{"compound": "BaScO2F", "space_group": "P4/mmm", "method": "HSE06+D3", "computed least direct gap [eV]": 5.32, "density [g/cm³]": 5.54, "energy above competing phases [meV/atom]": 81}
{"compound": "trigonal lead bromide PbBr2", "space_group": "P-3m1, trigonal", "method": "rev-vdW-DF2", "computed least direct gap [eV]": 2.39, "experimental value": "PbBr2 (Pnma): band gap 4.1 eV (8 K, two-photon excitation spectroscopy)"}
{"compound": "monoclinic bismuth mercury oxide Bi2HgO4", "space_group": "C2/m, monoclinic", "method": "HSE", "computed least direct gap [eV]": 3.39}
{"compound": "rhombohedral Ba2SbCl", "space_group": "R-3m, rhombohedral", "method": "HSE", "computed least direct gap [eV]": 1.54}
{"compound": "triclinic Li2TiGeO5", "space_group": "P-1, triclinic", "method": "HSE", "computed least direct gap [eV]": 4.66}
{"compound": "orthorhombic YSI", "space_group": "Pmmn, orthorhombic", "method": "HSE", "computed least direct gap [eV]": 3.55}
{"compound": "SrNd3ON3", "space_group": "P4/mmm", "method": "HSE", "remark": "4f levels left out", "computed least direct gap [eV]": 0.77}
{"compound": "monoclinic ScHO", "space_group": "P21/c, monoclinic", "method": "HSE", "computed least direct gap [eV]": 4.81}